Calculated properties

Zr2ReH6 (I4/mmm) / DFT (PBEsol) / mean atomic volume 8 Å³/atom
NaAlGe (sodium aluminum germanide) (P4/nmm, No. 129) / PET-OMat-S (machine-learned potential) / mean atomic volume 22 Å³/atom; vs experiment: volume 21.46 Å³/atom (diffraction)
Mn₃Ir₄ intermetallic (Cmmm, No. 65) / DFT (r2SCAN) / mean atomic volume 14 Å³/atom
Pb₃STe₂ (I4/mmm, No. 139) / rSCAN / mean atomic volume 32 Å³/atom